First-principles data

RbAgHCl3 (space group C2/m, No. 12)
functional: r2SCAN+rVV10
Rb-site Vzz: -1.56 ×10²¹ V/m²
Rb-site field-gradient asymmetry parameter: 0.09
abs(CQ) for Rb: 5.03 MHz
highest ν_NQR(Rb): 2.52 MHz
Ag-site Vzz: -20.2 ×10²¹ V/m²
Ag-site field-gradient asymmetry parameter: 0.02

SnGa4S7 (space group Pc), +1% biaxial strain in the (001) plane
functional: r²SCAN
unit cell dimension a: 7.377 Å
length of lattice vector b: 6.473 Å
c: 12.48 Å
ρ_calc: 3.620 g/cc
mean nearest-neighbor separation: 2.299 Å
distance from gallium to the closest atom in its first coordination shell: 2.221 Å
observed: SnGa4S7 (Pc): a = 7.269, b = 6.361, c = 12.408 Å (293 K, X-ray diffraction, on the paper's own axes); unstrained SnGa4S7 (monoclinic, Pc): density 3.757 g/cm³ (calculated from X-ray cell)

La5InAl5 (space group P-6m2, No. 187)
functional: r²SCAN
ρλ along the worst axis: 32.1 ×10⁻¹⁶ Ω m²

K2TlVSe4 (space group I-42m), (001) surface, 19.1 Å film
functional: PET-OMat-S (machine-learned potential)
specific surface energy: 0.1 J/m²

Cs2Dy2Se3S (space group P3m1, No. 156)
functional: r2SCAN+rVV10
mean energy of the filled sulfur 3p states measured from the valence band edge: -1.89 eV

Pt2Ni3Pb4 (space group P3m1), at 6 GPa
functional: mBEEF
DOS within ~0.2 eV of EF: 0.469 states/eV per atom

Ho/CdTe (110) interface
functional: r2SCAN with HSE06 band edges
remark: this method failed a lab check: a barrier's change between two contacts on one III–V crystal; this method failed a lab check: a barrier's change between two nitrides or other such compounds on Si or Ge; 4f levels left out
Schottky barrier to the conduction band: -0.174 eV
Schottky barrier to the valence band: 1.42 eV

C14H16FeN2O6 (space group P2_1/c, No. 14)
functional: r2SCAN+rVV10
elastic stiffness C11: 45.7 GPa
elastic stiffness C12: 17.6 GPa
elastic stiffness C13: 27.4 GPa
elastic stiffness C22: 23.4 GPa
elastic stiffness C23: 17.9 GPa
elastic stiffness C33: 42.6 GPa

NbGe2 (space group Pnma, No. 62)
functional: r²SCAN
r2SCAN pairing gap variation over the Fermi surface, with spin-orbit correction if any: 50 %
r2SCAN London penetration depth λL in the clean limit, including any SOC correction: 80 nm
intrinsic coherence length ξ0 (r²SCAN, SOC-corrected where applicable): 84 nm
λ⟨ω²⟩ (r2SCAN, with any SOC correction): 235 meV²
logarithmic moment ω_log of the Eliashberg spectral function at the r2SCAN level, after any spin-orbit correction: 17.0 meV

SnSTe (space group I212121)
functional: r²SCAN
cell volume per atom: 35 Å3/atom

tetragonal LaOF, O(F)
functional: HSE
remark: further charges may be stable
(0/−) acceptor level above the valence band: 1.04 eV
(0/−) acceptor level below the conduction band: 5.33 eV

TaTiSi (space group P-62m, No. 189)
functional: r2SCAN+rVV10
DOS within ~0.2 eV of EF: 0.759 states/eV per atom